DFT results

HSE06 run on Sc3Se2Te2 (C2/m, no. 12) finished: ΔHf = -1.67 eV atom⁻¹
revTPSS run on ε-FeSi finished: elastic modulus C33 = 451 GPa, elastic modulus C44 = 176 GPa, elastic modulus C66 = 176 GPa [observed: C44 125.2 GPa (single crystal, 300 K)]
LDA run on In4P3Sb (R3m, no. 160) finished: mean atomic volume = 27.0 Å3/atom
PBEsol run on Lu2MoO6 (I-42m, no. 121) (remark: doubtful) finished: hole effective mass mh* harmonically averaged over directions = 2.080 m_e
HSE12 run on BaAg4La (F-43m, no. 216) finished: mean atomic volume = 25.4 Å3/atom
r2SCAN run on BaCd2Sb2 (I4_1/amd, no. 141) finished: ΔHf = -0.52 eV atom⁻¹
r2SCAN+rVV10 run on MgCdTe2 (P-4m2), (001) surface, ending in half a plane of Cd over Te finished: surface energy per unit area = 0.46 J m-2
r2SCAN with HSE06 band edges run on Bi on CdSe(10-10) (remark: this method failed a lab check: a barrier's change between two contacts on one III–V crystal; this method failed a lab check: a barrier's change between two nitrides or other such compounds on Si or Ge) finished: n-type barrier height = 0.20 eV, p-type barrier height = 1.22 eV
HSE06 run on NaTeF5 (Pnma, no. 62) finished: optical dielectric constant = 2.10, index of refraction = 1.45, birefringence Δn = 0.064, electronic zero-frequency reflectivity R(0) = 0.034, clamped-ion polarisability = 6.84 Å³ per formula unit
r2SCAN run on SrAgAuGa2 (Imm2, no. 44) finished: ρλ along the worst axis = 17.7 ×10⁻¹⁶ Ω m²
r2SCAN+SOC run on PbLa3VO8 (Cmcm), electrons finished: peak relaxation-time-normalized power factor at room temperature = 15 ×10¹⁰ W/(m K² s), peak relaxation-time-normalized power factor at 600 K = 18 ×10¹⁰ W/(m K² s), peak relaxation-time-normalized power factor at 900 K = 17 ×10¹⁰ W/(m K² s)
r2SCAN run on stillwellite-type PrSiBO5 (P3_1, no. 144) finished: effective mass of electrons = 3.40 m_e
r2SCAN+rVV10 with HSE06 band edges run on orthorhombic bismuth oxysulfide (021)/trigonal lanthanum oxide (01-11) heterostructure finished: band offset VBM(Bi2O2S) − VBM(La2O3) = 1.37 eV
DD-RSH-CAM run on Ba2SeS (R-3m, no. 166), K-for-Ba substitution (remark: further charges may be stable) finished: (-1/+1) thermodynamic transition level above the valence band edge = 0.52 eV, (-1/+1) thermodynamic transition level below the conduction band edge = 3.07 eV
PET-MAD-S 1.6 (machine-learned potential) run on Ta2WRu3 (Amm2, no. 38) finished: lowest optical-branch frequency at the BZ center (negative for an imaginary mode) = 81.75 cm-1
r2SCANh run on wurtsalt ZnZrN2 finished: ΔHf = -1.15 eV atom⁻¹